Q: What does PET-OMAD-S (machine-learned potential) give for HgMgSe$_4$Zn$_2$ in C2?
A: The mean atomic volume is 24.7 Å^3/atom.

Task: estimate the r2SCAN+U+rVV10 result for Cl$_{10}$Mn$_3$Rb$_4$ in I4/mmm.
Answer: mean atomic volume 26.9 Å^3/atom

Experiment gives PtS2 (P-3m1) a volume of 18.26 Å³/atom (diffraction).
Q: What does r2SCAN+rVV10 give for PtS2 in Cmmm?
A: The mean atomic volume is 20.3 Å^3/atom.

Task: estimate the DFT-r2SCAN result for CCoGaLa$_2$ in P4/mmm.
Answer: mean atomic volume 21.4 Å^3/atom

Q: What does PET-OMAD-S (machine-learned potential) give for ordered Cd$_{0.25}$Hg$_{0.75}$Te in I-42m (+1% biaxial strain in the (100) plane)?
A: The mean atomic volume is 34.7 Å^3/atom.

Task: estimate the DFT-r2SCAN result for As$_2$BaCu$_2$Sr in P-3m1.
Answer: mean atomic volume 23.7 Å^3/atom

Task: estimate the DFT-r2SCAN result for SrSn4Se4S in Immm.
Answer: mean atomic volume 27.6 Å^3/atom

Task: estimate the DFT-r2SCAN result for In$_2$Ti$_2$Zn in Cmmm.
Answer: mean atomic volume 18.9 Å^3/atom

Task: estimate the DFT-r2SCAN result for Co4Rh in I4/m (+2% biaxial strain in the (001) plane).
Answer: mean atomic volume 11.8 Å^3/atom

Q: What does MACE-MPA-0 (machine-learned potential) give for Sn4GeTe5 in R-3m?
A: The mean atomic volume is 31.5 Å^3/atom.

Q: What does DFT-r2SCAN give for CoLa$_6$Ru in R-3?
A: The mean atomic volume is 33.7 Å^3/atom.

In experiments on O2RbSc (P63/mmc), the volume is 14.63 Å³/atom (diffraction).
Task: estimate the r2SCAN+rVV10 result for O$_2$RbSc in R-3m.
Answer: mean atomic volume 14.5 Å^3/atom

Q: What does r2SCAN+SOC give for Hf$_2$Sb$_3$Sn in P-4m2?
A: The mean atomic volume is 23.8 Å^3/atom.

Q: What does LAK give for Na$_3$Li(SO$_4$)$_2$·6H$_2$O in R3c?
A: The mean atomic volume is 9.3 Å^3/atom.

Task: estimate the DFT-r2SCAN result for Mg$_4$S$_7$SeZn$_4$ in P3m1 (+1.5% biaxial strain in the (10-10) plane).
Answer: mean atomic volume 21.8 Å^3/atom

In the lab, PdS2 (Pbca) shows a volume of 18.99 Å³/atom (diffraction).
Q: What does B3LYP give for orthorhombic PdS2 in Pbca (remark: it relaxed far from the starting structure)?
A: The mean atomic volume is 40.6 Å^3/atom.

Experimentally, VNi2 (Immm) has a volume of 11.57 Å³/atom (diffraction).
Task: estimate the DFT-r2SCAN result for Pt2Mo-type VNi2 in Immm.
Answer: mean atomic volume 11.1 Å^3/atom

Task: estimate the r2SCAN+rVV10 result for AuCuIn$_2$Se$_2$Te$_2$ in C2.
Answer: mean atomic volume 28.4 Å^3/atom

Q: What does DFT-r2SCAN give for AsCu$_3$Se$_4$ in P-43m?
A: The mean atomic volume is 21.4 Å^3/atom.

Q: What does optB86b-vdW give for Ge$_3$IrSr in Fmm2?
A: The mean atomic volume is 20.6 Å^3/atom.

In experiments on unstrained Cu4Pd (P42/m), the volume is 12.44 Å³/atom (diffraction).
Q: What does HSE12s give for Cu$_4$Pd in I4/m (+1.5% uniaxial strain along [001])?
A: The mean atomic volume is 12.8 Å^3/atom.

Task: estimate the DFT-HSE06 result for BaZn2O3 in Immm.
Answer: mean atomic volume 13.3 Å^3/atom

Q: What does DFT-r2SCAN give for Ag$_4$YZn$_2$ in I4/mmm?
A: The mean atomic volume is 18.1 Å^3/atom.

Task: estimate the r2SCAN+rVV10 result for As$_2$Cs$_4$S$_5$ in Cm.
Answer: mean atomic volume 37.1 Å^3/atom